Computed values

Crystal & Symmetry & Case & Theory & Result & experiment \\
\hline
Rh (111) on top of NaCl (110) & - & - & r²SCAN+rVV10 & spacing 2.60 Å & - \\
As$_{5}$P$_{3}$ & P3m1 & +3% uniaxial strain along [11-20], other dimensions held & rVV10 & lowest optical phonon at the zone centre (negative if imaginary) 78.78 cm⁻¹ & - \\
Ba$_{4}$Sn$_{3}$O$_{10}$(100) slab & I4/mmm & terminated by Ba$_{4}$Sn$_{3}$O$_{10}$ over Ba$_{4}$Sn$_{3}$O$_{10}$, from the bulk band edges & HSE & surface electron affinity 2.4 eV & - \\
Tl$_{2}$U$_{2}$TiSe$_{6}$ & C2/m & - & r²SCAN+rVV10 & sizes of spin moments (with spin-orbit coupling, U) 2.14 μB; sizes of spin moments (with spin-orbit coupling, Ti) 0.95 μB; net spin moment (with spin-orbit coupling) 5.77 μB per formula unit & - \\
NaTaN2 & R-3m & at 2.5 GPa & r²SCAN & volume 12 Å³/atom & - \\
Ba$_{2}$MgNpO$_{6}$ & Fm$\bar{3}$m & - & HSE & computed least direct gap 4.17 eV & - \\
CB4Cl6O & R3m & - & r²SCAN+D3(BJ) & lattice constant a 10.90 Å; lattice constant c 7.462 Å; density 1.843 g/cm³; mean distance to the nearest neighbour 1.615 Å & a = 11.15, c = 7.586 Å (292 K, diffraction) \\
MgPdAg14 & Amm2 & - & r²SCAN & mean Bader basin volume (Mg) 6.2 Å³; mean Bader basin volume (Pd) 19.7 Å³; mean Bader basin volume (Ag) 17.7 Å³ & - \\